First-principles data

PBEsol, harmonic, at constant volume gives Be3GaLiS5 (space group P1, #1) a constant-volume heat capacity at 298 K (PBEsol, harmonic approximation) of 195 J/(mol K).

a learned potential, harmonic, at constant volume, on a structure that the potential relaxed and DFT didn't gives Al2Ga (space group R-3m, #166) a MLIP harmonic C_V(298 K) of 70.2 J/(mol K).

a learned potential, harmonic, at constant volume, on a structure that the potential relaxed and DFT didn't predicts that B2Ca3N4 (space group R-3m, #166) has a MLIP harmonic C_V(298 K) of 160.2 J/(mol K).

r²SCAN+rVV10, harmonic, at constant volume gives BiLi2Pb (space group Fm-3m, #225) a harmonic phonon specific heat C_ph at 298 K using the r2SCAN functional of 94.4 J/(mol K).

PBEsol+DMFT at 600 K predicts that Ruddlesden–Popper O10Sr4V3 has a smaller of the magnetic-ion shares of the valence and conduction band edge states in DMFT, taken as 0 when no gap exists or a wide band sets it of 0.0 % and an electronic heat capacity coefficient by DMFT of 61 mJ/(mol K²).

PBEsol gives NaCl-type calcium monoselenide (CaSe) a direction-averaged CLTE at 300 K of 14.64 10⁻⁶/K, an average Grüneisen parameter at 300 K of 1.468, a Cp (300 K) of 48.48 J/(mol K) and an entropy S at T = 298.15 K of 69.86 J/(mol K). Measurements on it find a heat capacity of 48.1 J/(mol K) (B1, 298.15 K) and a standard entropy of 67 J/(mol K) (B1, 298.15 K).

r²SCAN+rVV10, harmonic gives Hg2MoSe2 (space group R3m, #160) a r2SCAN ratio of the top to the bottom of the first phonon gap (1 if gapless) of 1.13, a zero-point energy E_ZP from r2SCAN phonons of 25.5 meV atom⁻¹ and a S_vib(298 K, r2SCAN) of 226.0 J/(mol K).

a learned potential, harmonic, at constant volume, on a structure that the potential relaxed and DFT didn't gives ILaO4 (space group Cc, #9) a MLIP harmonic C_V(298 K) of 118.8 J/(mol K).

PBEsol, quasi-harmonic to first order, at constant pressure predicts that CN2TaZr2 (space group P-3m1, #164) has an isobaric heat capacity C_p at 300 K (PBEsol) of 120.0 J/(mol K).

PBEsol, quasi-harmonic to first order, at constant pressure, with the electrons' part, if any predicts that perovskite AlNSc3 has an isobaric heat capacity C_p at 300 K (PBEsol) of 109.0 J/(mol K).

PBEsol predicts that MgSnZn (space group F-43m, #216) has a lowest optical phonon frequency at Γ (imaginary shown as negative) of 156.3 cm⁻¹, a direction-averaged CLTE at 300 K of 19.32 10⁻⁶/K, an average Grüneisen parameter at 300 K of 1.726, a Cp (300 K) of 74.22 J/(mol K) and an entropy S at T = 298.15 K of 111.93 J/(mol K).

PET-OMat, quasi-harmonic to first order, at constant pressure (on a structure that the potential relaxed and DFT didn't) predicts that thortveitite-type erbium pyrosilicate (Er2Si2O7) has a constant-pressure heat capacity at 300 K from a machine-learning potential of 194 J/(mol K).

a learned potential, harmonic, at constant volume, on a structure that the potential relaxed and DFT didn't gives Lu6YOs3 (space group P4/mmm) (element: Y) a MLIP harmonic C_V(298 K) of 243 J/(mol K).

PBEsol predicts that hcp technetium (Tc) has a direction-averaged CLTE at 300 K of 7.034 10⁻⁶/K, a CTE perpendicular to c at 300 K of 7.407 10⁻⁶/K, an α_c at 300 K of 6.288 10⁻⁶/K, an average Grüneisen parameter at 300 K of 2.415, a Cp (300 K) of 24.65 J/(mol K) and an entropy S at T = 298.15 K of 32.55 J/(mol K). Measurements on it find a linear thermal expansion coefficient of 8.06 10⁻⁶/K (hcp), a linear thermal expansion coefficient of 7.06 10⁻⁶/K (hcp, along c) and a heat capacity of 23.8 J/(mol K) (hcp).

PBEsol, quasi-harmonic to first order, at constant pressure predicts that lanthanum orthotantalate (LaTaO4) (space group Cmc2_1, #36) has an isobaric heat capacity C_p at 300 K (PBEsol) of 119.4 J/(mol K).

PBEsol predicts that LiNa2O6Rh3 (space group C2/m, #12) has an average high-frequency dielectric constant of 6.937, a direction-averaged CLTE at 300 K of 15.22 10⁻⁶/K, an average Grüneisen parameter at 300 K of 1.793, a Cp (300 K) of 239.4 J/(mol K), an entropy S at T = 298.15 K of 216.1 J/(mol K) and a polarization-averaged long-wavelength refractive index of 2.634.

PBEsol+DMFT at 600 K gives cubic strontium molybdenum trioxide (SrMoO3) (space group Pm-3m, #221) (double counting: following, kelvin: 600) a smaller of the magnetic-ion shares of the valence and conduction band edge states in DMFT, taken as 0 when no gap exists or a wide band sets it of 0.0 % and an electronic heat capacity coefficient by DMFT of 8.0 mJ/(mol K²). Experimentally, SrMoO3 (Imma) has a Sommerfeld coefficient of 7.9 mJ/(mol K²) (roughly, from the heat capacity, on single crystals).

PBEsol predicts that bcc elemental potassium (K) (external pressure of 6 GPa) has a direction-averaged CLTE at 300 K of 9.563 10⁻⁶/K, an average Grüneisen parameter at 300 K of 0.591, a Cp (300 K) of 25.15 J/(mol K) and an entropy S at T = 298.15 K of 49.71 J/(mol K). In experiments on K (Im-3m) at ambient pressure, the linear thermal expansion coefficient is 84 10⁻⁶/K (273 to 373 K, mean linear), the Grüneisen parameter is 1.35 and the standard entropy is 64.18 J/(mol K) (298.15 K). In experiments on K (bcc, Im-3m) at ambient pressure, the heat capacity is 29 J/(mol K) (298 K).

PBEsol gives LiNi2Si (space group Fm-3m) a lowest optical phonon frequency at Γ (imaginary shown as negative) of 202.6 cm⁻¹, a direction-averaged CLTE at 300 K of 11.80 10⁻⁶/K, an average Grüneisen parameter at 300 K of 1.721, a Cp (300 K) of 86.04 J/(mol K) and an entropy S at T = 298.15 K of 89.24 J/(mol K).

PET-OMat corrected by r²SCAN, by thermodynamic integration predicts that Ba2SrUO6 (space group P21/c) has an enthalpy of fusion from a DFT-corrected potential of 229 kJ/mol, a volume change on melting (DFT-corrected potential) of 16.3 % and a T_m of 2375 K.

PBEsol gives ruthenium diselenide (RuSe2) (space group Pnnm, #58) a lowest optical phonon frequency at Γ (imaginary shown as negative) of 125.8 cm⁻¹, a direction-averaged CLTE at 300 K of 7.002 10⁻⁶/K, an average Grüneisen parameter at 300 K of 1.483, a Cp (300 K) of 69.24 J/(mol K) and an entropy S at T = 298.15 K of 81.93 J/(mol K). As measured, RuSe2 (Pa-3) has a linear thermal expansion coefficient of 8.87 10⁻⁶/K (powder, 298 K, X-ray diffraction), a heat capacity of 69.87 J/(mol K) (298 K) and a standard entropy of 80.61 J/(mol K) (powder, 298.15 K, adiabatic calorimetry).

PBEsol, harmonic predicts that BBeNb (space group P-6m2, #187) has a ratio of upper to lower edge frequency of the lowest phonon band gap (PBEsol, 1 if no gap) of 1.46, a PBEsol zero-point energy of 91.2 meV atom⁻¹, a vibrational contribution to the entropy at T = 298 K from DFT-PBEsol of 36.6 J/(mol K) and a constant-volume heat capacity at 298 K (PBEsol, harmonic approximation) of 47.7 J/(mol K).

PBEsol predicts that B20 AlPt (space group P2_13, #198) (external pressure of 7.5 GPa) has a lowest optical phonon frequency at Γ (imaginary shown as negative) of 109.3 cm⁻¹, a direction-averaged CLTE at 300 K of 7.606 10⁻⁶/K, an average Grüneisen parameter at 300 K of 2.030, a Cp (300 K) of 45.64 J/(mol K) and an entropy S at T = 298.15 K of 58.68 J/(mol K).

PBEsol predicts that zinc-blende CdSe (space group F-43m) has an average Grüneisen parameter at 300 K of 0.422, a Cp (300 K) of 48.18 J/(mol K) and an entropy S at T = 298.15 K of 86.06 J/(mol K). In experiments on CdSe (P63mc), the heat capacity is 49.4 J/(mol K) (298 K, experimental value quoted from handbooks). In experiments on CdSe (α, P63mc), the standard entropy is 85 J/(mol K) (298.15 K, second law evaluation, transpiration vapour pressure).

PBEsol, harmonic predicts that osbornite (titanium(III) nitride) (TiN) has a ratio of upper to lower edge frequency of the lowest phonon band gap (PBEsol, 1 if no gap) of 1.69, a PBEsol zero-point energy of 74.4 meV atom⁻¹ and a vibrational contribution to the entropy at T = 298 K from DFT-PBEsol of 29.6 J/(mol K). Experimentally, TiN (Fm-3m) has a standard entropy of 7.24 cal/(mol K) (298 K, nonstoichiometric compound).

PET-OMAD-S (machine-learned potential) gives PtRh3 (space group Pm-3m, #221) a direction-averaged CLTE at 300 K of 7.780 10⁻⁶/K, an average Grüneisen parameter at 300 K of 2.461, a Cp (300 K) of 96.00 J/(mol K) and an entropy S at T = 298.15 K of 127.52 J/(mol K).

r²SCAN, quasi-harmonic to first order, at constant pressure, with the electrons' part, if any gives Tm6Zn23 (space group Fm-3m) a C_p(300 K) from r2SCAN of 722 J/(mol K).

PET-OMAD-S (machine-learned potential) predicts that Al3Cu (space group Cmmm, #65) has a lowest optical phonon frequency at Γ (imaginary shown as negative) of 83.51 cm⁻¹, a direction-averaged CLTE at 300 K of 22.65 10⁻⁶/K, an average Grüneisen parameter at 300 K of 2.383, a Cp (300 K) of 95.92 J/(mol K) and an entropy S at T = 298.15 K of 121.40 J/(mol K).

PBEsol, harmonic predicts that RhRuSb2 (space group P2_1/m, #11) (element: Sb) has a ratio of upper to lower edge frequency of the lowest phonon band gap (PBEsol, 1 if no gap) of 1, a PBEsol zero-point energy of 29.5 meV atom⁻¹, a vibrational contribution to the entropy at T = 298 K from DFT-PBEsol of 135.6 J/(mol K), a phonon band centre of the Sb sublattice (DFT-PBEsol) of 155 cm⁻¹, a PBEsol average force constant of antimony of 191 N/m and a 1D u_rms (Sb, 0 K, PBEsol) of 0.0323 angstrom.

PET-MAD, harmonic (on a structure that the potential relaxed and DFT didn't) gives CaNb2N2 (space group R-3m) a MLIP ratio of the top to the bottom of the first phonon gap (1 if gapless) of 1.07, a MLIP zero-point energy E_ZPE of 58.4 meV atom⁻¹, a MLIP vibrational entropy S_vib at 298 K of 101.0 J/(mol K) and a MLIP harmonic C_V(298 K) of 101.5 J/(mol K).

PET-OMAD-S (machine-learned potential) predicts that Al3B8Hf (space group P6/mmm, #191) has a direction-averaged CLTE at 300 K of 8.813 10⁻⁶/K, an average Grüneisen parameter at 300 K of 1.651, a Cp (300 K) of 196.1 J/(mol K) and an entropy S at T = 298.15 K of 158.4 J/(mol K).

r²SCAN, harmonic, at constant volume predicts that filled skutterudite Fe4P12Y has a harmonic phonon specific heat C_ph at 298 K using the r2SCAN functional of 352 J/(mol K).